tetragonal zircon BiVO4 [I41/amd] by r2SCAN meta-GGA → lowest zone-center optical phonon frequency (negative if imaginary) 68.24 cm-1, mean linear thermal expansivity at 300 K 8.191 10⁻⁶/K, linear thermal expansivity normal to the c-axis at 300 K 5.562 10⁻⁶/K, c-axis coefficient of thermal expansion (CTE) at 300 K 13.45 10⁻⁶/K, Grüneisen γ(300 K) 1.358, isobaric heat capacity at 300 K 116.64 J/(mol K) [measured: BiVO4 (monoclinic, C2/c): linear thermal expansion coefficient 4.664 10⁻⁶/K (ceramic, 298 to 508 K, dilatometry)]
orthorhombic MgCdSeTe [I212121, No. 24] by r2SCAN meta-GGA → lowest zone-center optical phonon frequency (negative if imaginary) 47.46 cm-1, mean linear thermal expansivity at 300 K 4.995 10⁻⁶/K, Grüneisen γ(300 K) 0.520, isobaric heat capacity at 300 K 95.12 J/(mol K), 298.15 K entropy 161.24 J/(mol K)
orthorhombic Ta3Pd [Cmmm, No. 65] by r2SCAN meta-GGA → lowest zone-center optical phonon frequency (negative if imaginary) 59.77 cm-1, mean linear thermal expansivity at 300 K 7.412 10⁻⁶/K, Grüneisen γ(300 K) 1.937, isobaric heat capacity at 300 K 100.20 J/(mol K), 298.15 K entropy 157.48 J/(mol K)
trigonal Cu2ZrP2 [P-3m1, No. 164] by r2SCAN meta-GGA → lowest zone-center optical phonon frequency (negative if imaginary) 107.8 cm-1, mean linear thermal expansivity at 300 K 11.47 10⁻⁶/K, Grüneisen γ(300 K) 1.952, isobaric heat capacity at 300 K 115.55 J/(mol K), 298.15 K entropy 147.55 J/(mol K)
cubic tungsten mononitride (WN) [Pm-3m, No. 221] by DFT (PBEsol) → lowest zone-center optical phonon frequency (negative if imaginary) 134.7 cm-1, mean linear thermal expansivity at 300 K 4.175 10⁻⁶/K, Grüneisen γ(300 K) 1.722, isobaric heat capacity at 300 K 37.80 J/(mol K), 298.15 K entropy 41.52 J/(mol K)
orthorhombic BaF2 [Pnma] by DFT (PBEsol) → lowest zone-center optical phonon frequency (negative if imaginary) 38.37 cm-1, mean linear thermal expansivity at 300 K 22.65 10⁻⁶/K, Grüneisen γ(300 K) 1.806, isobaric heat capacity at 300 K 72.36 J/(mol K), 298.15 K entropy 99.42 J/(mol K) [measured: BaF2 (Fm-3m): Grüneisen parameter 1.8, heat capacity 72.2 J/(mol K) (298 K), standard entropy 96.4 J/(mol K) (298 K)]
chalcopyrite BeSnAs2 [I-42d, No. 122] by PET-OMAD-S (machine-learned potential) → lowest zone-center optical phonon frequency (negative if imaginary) 74.94 cm-1, mean linear thermal expansivity at 300 K 5.414 10⁻⁶/K, Grüneisen γ(300 K) 0.621, isobaric heat capacity at 300 K 87.52 J/(mol K), 298.15 K entropy 120.32 J/(mol K)
InAl5As6 [C222] by PET-OMAD-S (machine-learned potential) → lowest zone-center optical phonon frequency (negative if imaginary) 58.86 cm-1, mean linear thermal expansivity at 300 K 4.206 10⁻⁶/K, Grüneisen γ(300 K) 0.521, isobaric heat capacity at 300 K 270.0 J/(mol K), 298.15 K entropy 360.6 J/(mol K)
cubic RuAl3 [Pm-3n, No. 223] by r2SCAN meta-GGA → lowest zone-center optical phonon frequency (negative if imaginary) 144.3 cm-1, mean linear thermal expansivity at 300 K 11.06 10⁻⁶/K, Grüneisen γ(300 K) 2.039, isobaric heat capacity at 300 K 90.80 J/(mol K), 298.15 K entropy 104.60 J/(mol K)
orthorhombic Sc2InN3 [Immm, No. 71] by PET-OMAD-S (machine-learned potential) → lowest zone-center optical phonon frequency (negative if imaginary) 143.2 cm-1, mean linear thermal expansivity at 300 K 9.252 10⁻⁶/K, Grüneisen γ(300 K) 1.852, isobaric heat capacity at 300 K 121.08 J/(mol K), 298.15 K entropy 114.00 J/(mol K)
orthorhombic TaNi2 [Immm, No. 71] by r2SCAN meta-GGA → lowest zone-center optical phonon frequency (negative if imaginary) 175.2 cm-1, mean linear thermal expansivity at 300 K 7.971 10⁻⁶/K, Grüneisen γ(300 K) 1.812, isobaric heat capacity at 300 K 72.48 J/(mol K), 298.15 K entropy 99.63 J/(mol K)
orthorhombic aluminum orthophosphate (AlPO4) [Cmcm, No. 63] by PET-OMAD-S (machine-learned potential) → lowest zone-center optical phonon frequency (negative if imaginary) 218.8 cm-1, mean linear thermal expansivity at 300 K 10.63 10⁻⁶/K, Grüneisen γ(300 K) 1.346, isobaric heat capacity at 300 K 93.30 J/(mol K), 298.15 K entropy 69.96 J/(mol K) [measured: AlPO4 (P3221): heat capacity 93.18 J/(mol K) (298.15 K, low-temperature calorimetry); AlPO4 (hexagonal, P3121): standard entropy 91 J/(mol K) (298.15 K); AlPO4 (high cristobalite, cubic, F-43m): linear thermal expansion coefficient 1.93 10⁻⁶/K (above transition at 202 C, high-temperature XRD); AlPO4 (α-quartz type, P3121): Grüneisen parameter 0.608 (298 K, ultrasonic pulse)]
orthorhombic TaMoRhPt [Pmmm, No. 47] by DFT (PBEsol) → lowest zone-center optical phonon frequency (negative if imaginary) 122.1 cm-1, mean linear thermal expansivity at 300 K 6.818 10⁻⁶/K, Grüneisen γ(300 K) 2.206, isobaric heat capacity at 300 K 97.72 J/(mol K), 298.15 K entropy 135.76 J/(mol K)
rhombohedral CuSiSbS [R3m, No. 160] by DFT (PBEsol) → lowest zone-center optical phonon frequency (negative if imaginary) 56.51 cm-1, mean linear thermal expansivity at 300 K 8.444 10⁻⁶/K, linear thermal expansivity normal to the c-axis at 300 K 8.722 10⁻⁶/K, c-axis coefficient of thermal expansion (CTE) at 300 K 7.888 10⁻⁶/K, Grüneisen γ(300 K) 1.027, isobaric heat capacity at 300 K 90.40 J/(mol K)
cubic MgHf3N4 [Pm-3m, No. 221] by DFT (PBEsol) → lowest zone-center optical phonon frequency (negative if imaginary) 141.4 cm-1, mean linear thermal expansivity at 300 K 6.005 10⁻⁶/K, Grüneisen γ(300 K) 1.675, isobaric heat capacity at 300 K 154.00 J/(mol K), 298.15 K entropy 149.84 J/(mol K)
hexagonal close-packed ruthenium metal (Ru) by DFT (PBEsol) → lowest zone-center optical phonon frequency (negative if imaginary) 196.4 cm-1, mean linear thermal expansivity at 300 K 5.774 10⁻⁶/K, linear thermal expansivity normal to the c-axis at 300 K 5.195 10⁻⁶/K, c-axis coefficient of thermal expansion (CTE) at 300 K 6.931 10⁻⁶/K, Grüneisen γ(300 K) 2.061, isobaric heat capacity at 300 K 23.77 J/(mol K) [measured: linear thermal expansion coefficient 6.4 10⁻⁶/K (polycrystal, 298 K, CRC Handbook value), linear thermal expansion coefficient 6.7 10⁻⁶/K (hcp, in the basal plane, 300 K), linear thermal expansion coefficient 8.6 10⁻⁶/K (hexagonal, along c, 298 K), heat capacity 24.2 J/(mol K) (298 K)]